DFT results

orthorhombic Sc2BaS4 (space group Pnma, orthorhombic) by DFT-r2SCAN (remark: without LO-TO splitting) => highest zone-center phonon 369 cm-1
hexagonal NbN(10-11)/413 MAX phase AlTi4N3(0001) by r2SCAN+rVV10 => work of separation 3.96 J/m², shortest distance across 2.56 Å, contact potential -1.38 eV
monoclinic PbZr2GeS6Se2 (space group Cm, monoclinic), at p = 6 GPa by PBEsol0 => theoretical smallest direct gap 1.755 eV
monoclinic AuSb2S2 (space group P2_1/m, monoclinic), electrons in the conduction band by HSE06 with spin–orbit coupling => Seebeck coefficient at 900 K (doping 1e+18 per cm³) 5 μV/K, Seebeck coefficient at 900 K (doping 1e+19 per cm³) 5 μV/K, Seebeck coefficient at 900 K (doping 1e+20 per cm³) 5 μV/K, Seebeck coefficient at 900 K (doping 1e+21 per cm³) 3 μV/K
Nb3Mo2Rh (space group Cmmm) by DFT-r2SCAN => permittivity at 633 nm (ε1) -13, permittivity at 633 nm (ε2) 41
monoclinic Y3NTe3 (space group P2_1/c, monoclinic) by r2SCAN+rVV10 => gap slope with pressure -48.1 meV/GPa, theoretical gap slope with log volume 2.60 eV, theoretical least direct gap slope with log volume 2.67 eV, hydrostatic bulk modulus 54.2 GPa
orthorhombic HfCe2GeN5 (space group Cmc2_1, orthorhombic) by DFT-r2SCAN => energy above hull 12 meV/atom, cohesive energy 6.03 eV/atom, density 8.50 g/cm³
CsVP2S7 (space group C2) by DFT-r2SCAN => theoretical band gap 0.9 eV
cubic Ga6MnSm2 (space group Fm-3m, cubic) by DFT-r2SCAN => unscreened plasma energy of free electrons 4.43 eV, lowest plasmon 14.26 eV, sunlight absorbed by an opaque piece 43 %, daylight through a 10 nm film 19 %, mean interband ε2 from 800 to 2500 nm 26
orthorhombic Fe2MoB4 (space group Immm, orthorhombic) by DFT-r2SCAN => rms displacement at 298 K (B, a) 0.058 Å, rms displacement at 298 K (B, b) 0.064 Å, rms displacement at 298 K (B, c) 0.063 Å
orthorhombic Bi3Te (space group Pmmn, orthorhombic) by r2SCAN+rVV10 => permittivity at 633 nm (ε1) -33, permittivity at 633 nm (ε2) 8.0
Li2CdGeS4 (space group Pmn21), on the r2SCAN structure by PBE0 => theoretical band gap 4.2 eV [experiment: band gap = 3.05 eV (powder, diffuse reflectance)]
hexagonal Sn3NiY3Ge2 (space group P-62m, hexagonal), Sn-119 Moessbauer spectrometry by DFT-r2SCAN => isomer shift against CaSnO3 or SnO2 (Sn) 2.04 mm/s, quadrupole splitting (Sn) 1.12 mm/s, field gradient Vzz (Sn) -13.1 ×10²¹ V/m², field gradient's asymmetry (Sn) 0.44
V3Mn (space group R-3m) by DFT-r2SCAN => nearest neighbours (V–Mn) 2.52 Å, nearest neighbours (V–V) 2.52 Å
tetragonal BeSiS3 (space group P4_2/mnm, tetragonal) by DFT-HSE06 => theoretical least direct gap 3.99 eV
rhombohedral PbZnS2O8 (space group R-3, rhombohedral) by DFT-r2SCAN => volume 12 Å³/atom
orthorhombic ordered Sr0.75Ca0.25O (space group Cmmm, orthorhombic), La-on-Sr substitution, defect at 4f (0.25, 0.25, 0.5), synthesis conditions under which it forms most readily by r2SCAN with HSE06 band edges => formation energy with Fermi level at valence band top (charge +1) -4.11 eV, formation energy with Fermi level at valence band top (charge 0) 0.69 eV
cubic UCdF6 (space group Fm-3m, cubic) by r2SCAN+U => electrons per atom (filled shells, F 2p) 5.5, band centre from the valence band top (filled shells, F 2p) -4.88 eV
rhombohedral Sr2BN2Br (space group R-3m, rhombohedral), T = 600 K by DFT-r2SCAN => median speed (heat carriers) 2.1 km/s
half-Heusler ScPtSb (space group F-43m), Sn on Sb's site by DFT-HSE06 => transition level above valence band (0/-1) 0.02 eV, transition level below conduction band (0/-1) 0.92 eV
Cs2NaNiCl6 (space group P-3m1) by r2SCAN+U+rVV10 => nearest neighbours (Ni–Cl) 2.36 Å, nearest neighbours (Na–Cl) 2.67 Å, nearest neighbours (Cs–Cl) 3.53 Å
tetragonal Ir2RuMn (space group P4/mmm, tetragonal) by DFT-r2SCAN => states at the Fermi level 0.81 per eV per atom
Sc4PSe3 (space group Cmmm) by DFT-r2SCAN => field gradient Vzz (P) -0.27 ×10²¹ V/m², field gradient's asymmetry (P) 0.88
tetragonal CuNbSi2 (space group P4/nmm, tetragonal) by DFT-r2SCAN => shear modulus 115 GPa, Young's modulus 283 GPa, Poisson ratio 0.23, density 6.32 g/cm³, hydrostatic bulk modulus 172 GPa, universal anisotropy index 0.19
(100) tetragonal Al2MgSe4 surface (space group I-4, tetragonal) by r2SCAN+rVV10 => surface ionization energy 6.2 eV
triclinic C8H11N3O3S (space group P-1, triclinic) by r2SCAN+rVV10 => mean Bader basin volume (C) 9.2 Å³, mean Bader basin volume (H) 5.5 Å³, mean Bader basin volume (O) 17.5 Å³, mean Bader basin volume (N) 14.4 Å³, mean Bader basin volume (S) 5.5 Å³
(102) tetragonal BeZn3Te4 surface (space group I-42m, tetragonal) by r2SCAN+rVV10 => surface energy 0.5 J/m2
SrSn3Te4 (space group P4/mmm) by r2SCAN+rVV10 => field gradient Vzz (Sr) 2.99 ×10²¹ V/m², field gradient's asymmetry (Sr) 0.00, quadrupole coupling size (Sr) 22.0 MHz, highest NQR line (Sr) 3.67 MHz
InTlS2-III (space group P6_3/mmc, hexagonal), electrons in the conduction band by HSE06 with spin–orbit coupling => Seebeck coefficient at 600 K (doping 1e+18 per cm³) -499 μV/K, Seebeck coefficient at 600 K (doping 1e+19 per cm³) -303 μV/K, Seebeck coefficient at 600 K (doping 1e+20 per cm³) -127 μV/K
hexagonal WSe2(0001)/trigonal Te(10-10) by r2SCAN+rVV10 => work of separation 0.282 J/m², shortest distance across 3.49 Å, interface dipole -0.00950 eV
scheelite-type WBaO4 (space group I4_1/a, tetragonal) by DFT-r2SCAN => formation energy -2.9 eV/atom [experiment: formation enthalpy = -407 kcal/mol (298 K)]
Cs4MnSe4 (space group Ccce) by r2SCAN+rVV10 => volume 40 Å³/atom